DFT results

We ran r2SCAN meta-GGA on Ag$_{2}$PdP$_{2}$O$_{7}$ (C2/c) and found that its atomic volume is 13.9 Å3/atom. In experiments on it, the volume is 13.71 Å³/atom (293 K, diffraction).
We ran r2SCAN+rVV10 on ordered Mg$_{0.2}$Hg$_{0.8}$S (I-4m2) and found that its convex hull distance ΔE$_{hull}$ is 50 meV atom⁻¹, its cohesive energy is 2.50 eV per atom, its mass per unit volume is 6.57 g/cm^3 and its spin-orbit-corrected formation energy per atom is -0.493 eV per atom.